DFT results

Cs2RbYH5F in I4mm / hybrid DFT (HSE06) / calculated least direct gap: 3.76 eV / calculated band gap with spin-orbit coupling: 3.75 eV
CaO in Cmcm / DFT (r2SCAN) / volume: 14.9 Å³/atom; vs expt.: CaO (Fm-3m): volume 13.94 Å³/atom (298 K, diffraction)
Rb$_3$Ca$_2$UO$_6$ in No. 12 / r2SCAN+U / energy above hull: 0.0 meV/atom / density: 5.38 g/cm³
In2AlGaSbAs3 in Cm / hybrid DFT (HSE06) / density: 5.159 g/cm³ / mean distance to the nearest neighbour: 2.543 Å / lattice constant a: 8.503 Å / lattice constant b: 8.462 Å / lattice constant c: 7.367 Å / β of the conventional cell: 125.2 °
CaYCuTe$_3$ in No. 11 / r2SCAN + spin-orbit coupling (remark: The undoped crystal's own electrons and holes change the coefficient by 10 μV/K or more up to 10¹⁸ per cm³ at 600 K and up to 10¹⁹ at 900 K, and the second set's often at heavier doping and lower temperature too. Those values, of which some even have their sign reversed, hang on the gap, and on giving electrons and holes the same relaxation time. r2SCAN usually makes a gap too narrow. HSE06 gives these bands a gap of 0.92 eV) / undoped conductivity over relaxation time (third, 300 K): 1.9e-05 ×10¹⁸ per Ω m s / undoped conductivity over relaxation time (third, 600 K): 0.0054 ×10¹⁸ per Ω m s / undoped conductivity over relaxation time (third, 900 K): 0.042 ×10¹⁸ per Ω m s
epsilon-indium(II) selenide, under 6 GPa / HSEsol / calculated band gap: 1.32 eV; vs expt.: InSe (P-6m2) at ambient pressure: band gap 1.31 eV (4 K, near-band-edge photoluminescence peak)
La$_2$Mg$_4$IrAu in No. 38 / DFT (r2SCAN) / states at Fermi level with spin-orbit coupling: 0.51 per eV per atom
VNiPt$_4$ in No. 65 / DFT (r2SCAN) / mean interband ε2 from 800 to 2500 nm: 67
thortveitite-type YPS, electron transport / r2SCAN + spin-orbit coupling / Seebeck coefficient at 900 K (doping 1e+18 per cm³): -571 μV/K / Seebeck coefficient at 900 K (doping 1e+19 per cm³): -374 μV/K / Seebeck coefficient at 900 K (doping 1e+20 per cm³): -192 μV/K / Seebeck coefficient at 900 K (doping 1e+21 per cm³): -81 μV/K
Ca$_4$TeSeF$_4$ in No. 65, +3% equibiaxial strain in (001) / hybrid DFT (HSE06) / lowest optical phonon at the zone centre (negative if imaginary): 40.78 cm⁻¹
In3Ga3S3TeSe2 in P31m / rVV10 / formation energy: -0.48 eV/atom
Lu$_2$NBi in No. 129, under 4 GPa / SOGGA / volume: 20.1 Å³/atom
La$_3$ZnGa$_3$Ge$_2$ in No. 189 / DFT (r2SCAN) / states at the Fermi level: 0.27 per eV per atom
SrSnO3 in R-3c / DFT (r2SCAN) / field gradient Vzz (Sr): 4.54 ×10²¹ V/m² / field gradient's asymmetry (Sr): 0.00 / quadrupole coupling size (Sr): 33.5 MHz / highest NQR line (Sr): 5.59 MHz / field gradient Vzz (Sn): 1.20 ×10²¹ V/m² / field gradient's asymmetry (Sn): 0.00; vs expt.: SrSnO3 (Pnma): field gradient asymmetry 0.73 (for Sr, by nuclear magnetic resonance), quadrupole coupling 31.6 MHz (for Sr, for ⁸⁷Sr, by nuclear magnetic resonance)
Ba$_2$MgO$_3$ in No. 71 / MACE-MPA-0+D3(BJ) (machine-learned potential) / formation energy: -2.51 eV/atom
C$_6$Cl$_2$N$_2$S$_4$ in No. 14, under 2 GPa / r2SCAN+D3(BJ) / calculated smallest direct gap: 0.874 eV